With SevenNet-0 (machine-learned potential), we obtain for Cu2NiMoO6 in R3 a volume of 10.8 Å³ per atom. Calculations on O₉Te₄ in P3̄ with HSE06+D3 yield a volume of 14.7 Å³ per atom. Measurements on O9Te4 (R-3) find a volume of 13.97 Å³/atom (diffraction). Calculations on Ga₂HfMgO₆ in R3 (+1.2% uniaxial strain along [11-20]) with MACE-MPA-0 (machine-learned potential) yield a volume of 10.9 Å³ per atom. Calculations on CaP₂Pt₈ in C2/m with r2SCAN meta-GGA yield a volume of 16.1 Å³ per atom. With r2SCAN meta-GGA, we obtain for Ca₃CuRh₂ in P4/mmm a volume of 20.4 Å³ per atom. Calculations on O₂Th in Fm3̄m with MS0 yield a volume of 14.5 Å³ per atom. Measurements on it find a volume of 14.63 Å³/atom (diffraction). Calculations on Ga₂NbPd₂Zr in Pm with PET-OMat-S (machine-learned potential) yield a volume of 16.6 Å³ per atom. With r2SCAN meta-GGA, we obtain for Sb₂Sn₄Te in R3̄m a volume of 30.4 Å³ per atom. Calculations on MoRu in Pmmn with DFT (PBEsol) yield a volume of 14.4 Å³ per atom. Calculations on CdCo₂CuFe₂GaNi in Pmm2 (1 + 1 superlattice) with SevenNet-l3i5 (machine-learned potential) yield a volume of 12.7 Å³ per atom. Calculations on Ba₂Cu₂Sc₂Se₅Te in Amm2 with MACE-MPA-0 (machine-learned potential) yield a volume of 25.7 Å³ per atom. With r2SCAN meta-GGA, we obtain for Hg5SSeTe3 in R3m (+0.8% biaxial strain in the (0001) plane) a volume of 32.8 Å³ per atom. With r2SCAN meta-GGA, we obtain for B₁₂Hf₄Hg₃PbSc₄ in P3m1 a volume of 13.2 Å³ per atom. Calculations on L12 InPt₃ in Pm3̄m with r2SCAN meta-GGA yield a volume of 16.2 Å³ per atom. Experimentally, InPt3 (Pm-3m) has a volume of 15.86 Å³/atom (diffraction). Calculations on Cr₂PSe₆ in P3̄1m with r2SCAN+rVV10 yield a volume of 20.9 Å³ per atom. With SevenNet-l3i5 (machine-learned potential), we obtain for CaCoGe in P4/nmm (remark: doubtful: it relaxed to a cell whose proportions differ from the given one's by over 8%) a volume of 21.2 Å³ per atom. Calculations on B₉BeH₃O₁₆ in P1 with r2SCAN meta-GGA yield a volume of 7.1 Å³ per atom. With LDA+U, we obtain for MgMnO3 in Cmcm (remark: not the ground state) a volume of 13.2 Å³ per atom. Calculations on In2AlBAs4 in Amm2 (at 3 GPa) with DFT (PBEsol) yield a volume of 21.8 Å³ per atom. Calculations on chalcopyrite As₂CdSi (-0.75% biaxial strain in the (100) plane) with DFT (PBEsol) yield a volume of 23.6 Å³ per atom. Calculations on AgAlO₂ in P6₃/mmc with r2SCAN meta-GGA yield a volume of 11.0 Å³ per atom. Experimentally, it has a volume of 11.09 Å³/atom (diffraction). Calculations on As4SOSe4 in Cm with r2SCAN+D3(BJ) yield a volume of 23.1 Å³ per atom. With r2SCAN meta-GGA, we obtain for WMo2CrC4 in Pmm2 (Pmm2 order with 67% unlike pairs) a volume of 9.9 Å³ per atom. Calculations on GeLi₂S₂Se₂Sr in C2 with HSE06 hybrid DFT yield a volume of 22.7 Å³ per atom.